[HSE06 hybrid DFT] Hf2ON2 (space group P1, #1): theoretical electronic band gap = 3.07 eV
[HSE06 hybrid DFT] Cu2Sb-type MnAlGe, P = 20 GPa: theoretical electronic band gap = 0.00 eV; vs expt.: MnAlGe (P4/nmm) at ambient pressure: band gap = 0 eV (metallic, no gap)
[HSE06 hybrid DFT] BiPdIrO6 (space group P42nm, #102): theoretical electronic band gap = 0.00 eV
[r2SCAN+U] Rb3U2Ge2O11 (space group P21/c, #14): theoretical electronic band gap = 1.68 eV
[r2SCAN meta-GGA] Y2AsSb (space group P-3m1, #164): theoretical electronic band gap = 0.00 eV
[HSE06 hybrid DFT] KLi2VO4 (space group I-42m, #121), P = 2.5 GPa: theoretical electronic band gap = 5.53 eV
[BEEF-vdW] A-type Ce2O3: theoretical electronic band gap = 0.28 eV; vs expt.: band gap = 2.4 eV (optical measurement)
[r2SCAN meta-GGA] Ta6SnSb (space group Pm-3, #200): theoretical electronic band gap = 0.00 eV
[M05-2X] InAl4N5 (space group Imm2): theoretical electronic band gap = 6.61 eV; vs expt.: Al0.8In0.2N (alloy, P63mc): band gap = 4.24 eV (film, along c, 300 K, spectroscopic ellipsometry)
[DFT-LDA] Ag2VPO6 (space group C2/m, #12): theoretical electronic band gap = 1.79 eV
[GW (G0W0@r2SCAN)] chalcopyrite AgGaS2 (space group I-42d): theoretical electronic band gap = 2.35 eV; vs expt.: band gap = 2.65 eV
[HSE06 hybrid DFT] LiBa2O6I (space group Fm-3m, #225): theoretical electronic band gap = 4.41 eV
[HSE06 hybrid DFT] CaMgAsI (space group R-3m, #166): theoretical electronic band gap = 2.51 eV
[r2SCAN+D3(BJ)-ATM] InSbF6 (space group C2/m, #12): theoretical electronic band gap = 3.43 eV
[HSE06 hybrid DFT] LaSbO (space group C2/m, #12): theoretical electronic band gap = 0.00 eV
[DD-RSH-CAM] 2H-WSe2, +3.38% shear, axes [1-100] and [11-20]: theoretical electronic band gap = 1.48 eV; vs expt.: unstrained WSe2 (2H, P63/mmc): band gap = 1.2 eV
[r2SCAN+rVV10] AgSc5Se8 (space group F-43m, #216): theoretical electronic band gap = 1.48 eV
[r2SCAN meta-GGA] CuPN2 (space group I-42d): theoretical electronic band gap = 2.12 eV
[HSE06 hybrid DFT] Cu2HgSnTeSe3 (space group Cm, #8): theoretical electronic band gap = 0.29 eV
[DFT (PBEsol)] HfZr4 (space group Immm), +2% biaxial strain in the (010) plane, other dimensions held: theoretical electronic band gap = 0.00 eV
[HSE06 hybrid DFT] LiRuF4 (space group P21/c): theoretical electronic band gap = 2.83 eV
[r2SCAN meta-GGA] Ba3Ta2N5F2 (space group I4/mmm, #139): theoretical electronic band gap = 0.00 eV
[HSE06 hybrid DFT] SnI2 (space group P3m1, #156), +1.12% shear, axes [0001] and [1-100]: theoretical electronic band gap = 2.33 eV; vs expt.: unstrained SnI2 (C2/m): band gap = 2.4 eV
[HSE06 hybrid DFT] CsKSe (space group P4/nmm, #129), at the lattice parameters of CsTlSe: theoretical electronic band gap = 2.95 eV